With a Pourbaix diagram (r²SCAN, with tabulated energies of ions and oxides), we obtain for CaSn₂Ru(SO₄)₆ (space group R3) (pH: 7) an energy above the Pourbaix hull at pH = 7 and E = 1.23 V of 0.35 eV atom⁻¹, a proportion of atoms other than O and H forming aqueous or gaseous species at 1.23 V and pH 7 of 70 % and a volume of oxygen-bearing solid decomposition products relative to the original volume at 1.23 V and pH 7 of 0.2.